DFT results

Task: estimate the DFT-PBEsol result for B2 AlNi [Pm$\bar{3}$m] (remark: without LO-TO splitting).
Answer: top optical phonon 303 cm-1

Task: estimate the DFT-PBEsol result for cubic AuNi$_{4}$Sc [F$\bar{4}$3m] (+2.4% uniaxial strain parallel to [111]) (remark: without LO-TO splitting).
Answer: top optical phonon 365 cm-1

Task: estimate the DFT-r2SCAN result for monoclinic BaNpP$_{2}$O$_{8}$ [C2/c] (remark: without LO-TO splitting).
Answer: top optical phonon 1093 cm-1

Task: estimate the PET-MAD-S 1.6 (machine-learned potential) result for Ga5PAs2Sb2 [R3m] (remark: without LO-TO splitting).
Answer: top optical phonon 349 cm-1

Task: estimate the DFT-PBEsol result for InSb (remark: without LO-TO splitting).
Answer: top optical phonon 173 cm-1
As measured, it has a highest zone-centre phonon of 180 cm⁻¹ (zinc blende, Raman spectroscopy).

Task: estimate the DFT-r2SCAN result for cubic PdFe$_{4}$Nb [F$\bar{4}$3m] (remark: without LO-TO splitting).
Answer: top optical phonon 423 cm-1

Q: What does DFT-r2SCAN give for trigonal AlBaGeH [P3m1] (remark: without LO-TO splitting)?
A: The top optical phonon is 1322 cm-1.
Measurements on it find a highest zone-centre phonon of 1250 cm⁻¹ (powder, infrared and inelastic neutron scattering).

Task: estimate the DFT-r2SCAN result for PbCuO2 [Cmmm] (remark: without LO-TO splitting).
Answer: top optical phonon 510 cm-1

Task: estimate the SevenNet-0 (machine-learned potential) result for Pd4Ag2Au [Immm] (remark: without LO-TO splitting).
Answer: top optical phonon 168 cm-1

Q: What does DFT-r2SCAN give for rhombohedral Zn$_{3}$Mg$_{2}$S$_{3}$Te$_{2}$ [R3m] (+2% uniaxial strain parallel to [1$\bar{1}$00]) (remark: without LO-TO splitting)?
A: The top optical phonon is 364 cm-1.

Task: estimate the HSE06+D3(BJ) result for MgPb2I6 [C2/m] (+3% uniaxial strain along [010]) (remark: without LO-TO splitting).
Answer: top optical phonon 224 cm-1

Task: estimate the DFT-PBEsol result for tetragonal PdNb [P4/nmm] (remark: without LO-TO splitting).
Answer: top optical phonon 234 cm-1

Task: estimate the DFT-r2SCAN result for monoclinic CoK$_{2}$F$_{2}$Br$_{2}$ [C2/m] ((001) biaxial strain, ε = +2%) (remark: without LO-TO splitting).
Answer: top optical phonon 468 cm-1

Task: estimate the DFT-r2SCAN result for hexagonal Ti$_{5}$Si$_{3}$ [P6$_{3}$/mcm] (remark: without LO-TO splitting).
Answer: top optical phonon 451 cm-1

Task: estimate the DFT-PBEsol result for hexagonal ScYCSe [P6$_{3}$mc] (remark: without LO-TO splitting).
Answer: top optical phonon 543 cm-1

Q: What does WC give for trigonal BiCdRbBr$_{6}$ [P312] (remark: doubtful: it relaxed to a cell whose proportions differ from the given one's by over 8%; without LO-TO splitting)?
A: The top optical phonon is 171 cm-1.

Q: What does DFT-PBEsol give for triclinic InZn$_{3}$AgO$_{5}$ [P1] (remark: without LO-TO splitting)?
A: The top optical phonon is 571 cm-1.

Q: What does DFT-PBEsol give for tetragonal Ag$_{2}$BeGeS$_{4}$ [I$\bar{4}$2m] (remark: without LO-TO splitting)?
A: The top optical phonon is 559 cm-1.

Task: estimate the rVV10 result for trigonal Sn$_{3}$S$_{2}$Se$_{2}$Te$_{2}$ [P3m1] (remark: without LO-TO splitting).
Answer: top optical phonon 267 cm-1

Q: What does HISS give for Ti2PdAl3 [R-3m] (remark: without LO-TO splitting)?
A: The top optical phonon is 518 cm-1.

Q: What does PBEsol, harmonic, on the crystal relaxed again in that give for NdVO4 [I41/amd] (remark: without LO-TO splitting)?
A: The top optical phonon is 885 cm-1.
When it is measured, the highest zone-centre phonon is 871.1 cm⁻¹ (Raman).

Q: What does DFT-PBEsol give for monoclinic Cu$_{2}$TaTi [P2/m] (remark: without LO-TO splitting)?
A: The top optical phonon is 232 cm-1.

Q: What does DFT-PBEsol give for cubic ZnLi$_{2}$Si [F$\bar{4}$3m] (remark: without LO-TO splitting)?
A: The top optical phonon is 405 cm-1.

Q: What does HSE12s give for AuZn [P-6m2] (remark: without LO-TO splitting)?
A: The top optical phonon is 148 cm-1.

Task: estimate the DFT-PBEsol result for Sr2AlBiO6 [I4/m] (remark: without LO-TO splitting).
Answer: top optical phonon 703 cm-1

Task: estimate the EAM (force field) result for monoclinic Cu$_{2}$Pd [C2/m] (external pressure of 4 GPa) (remark: without LO-TO splitting).
Answer: top optical phonon 262 cm-1

Q: What does r2SCAN+rVV10 give for monoclinic In$_{2}$Ag$_{2}$Te$_{3}$Se [C2] (remark: without LO-TO splitting)?
A: The top optical phonon is 196 cm-1.

Task: estimate the rVV10 result for 2H-SnS$_{2}$ [P$\bar{3}$m1] (remark: without LO-TO splitting).
Answer: top optical phonon 313 cm-1
In experiments on it, the highest zone-centre phonon is 339 cm⁻¹ (single crystal, room-temperature far-infrared reflectivity).

Task: estimate the DFT-r2SCAN result for orthorhombic Al$_{2}$Ru$_{3}$B$_{2}$ [Cmmm] (remark: without LO-TO splitting).
Answer: top optical phonon 799 cm-1

Task: estimate the r2SCAN+U result for orthorhombic TiCr$_{2}$La$_{2}$BaO$_{9}$ [Cmmm] (remark: without LO-TO splitting).
Answer: top optical phonon 756 cm-1

Q: What does DFT-PBEsol give for orthorhombic CuSi [Immm] (remark: without LO-TO splitting)?
A: The top optical phonon is 417 cm-1.

Q: What does r2SCAN+U+rVV10 give for K2WCl6 [C2/m] (remark: without LO-TO splitting)?
A: The top optical phonon is 349 cm-1.